| formula | cell volume, experimental |
|---|---|
| Rb (Im-3m, 2 atoms per cell, 77 K, diffraction) | 176.7 Å³, or 88.37 Å³ per atom |
| Zn4Be3(SiO4)3S (genthelvite, P-43n, Z = 2) | 533.8 Å³, or 11.60 Å³ per atom |
| V3Si (A15 (beta-W type), Pm-3n, 8 atoms per cell, X-ray diffraction) | 105.2 Å³, or 13.15 Å³ per atom |
| LiH5C4O2 (C2/c, Z = 8, 294 K, diffraction) | 947.2 Å³, or 9.87 Å³ per atom |
| Li6CuB4O10 (P1, Z = 1, 153 K, diffraction) | 197.5 Å³, or 9.40 Å³ per atom |
| Er6Mn23 (Th6Mn23 type, Fm-3m, Z = 4) | 1870 Å³, or 16.12 Å³ per atom |
| CaSi2 (CaSi2 type, R-3m, hexagonal axes, Z = 6) | 399.7 Å³, or 22.21 Å³ per atom |
| Rb2CaH4 (I4/mmm, 14 atoms per cell, 293 K, neutron powder diffraction) | 300 Å³, or 21.43 Å³ per atom |
| C9H6BrF2N (P-1, 38 atoms per cell, 100 K, diffraction) | 449.7 Å³, or 11.83 Å³ per atom |
| CeIrGe3 (I4mm, 10 atoms per cell) | 195 Å³, or 19.50 Å³ per atom |
| UPHO5 (Cmce, 64 atoms per cell, 293 K, diffraction) | 774.6 Å³, or 12.10 Å³ per atom |
| Cs2AgLuCl6 (elpasolite (cubic K2NaAlF6 type), Fm-3m, 40 atoms per cell, powder X-ray diffraction) | 1200 Å³, or 30.00 Å³ per atom |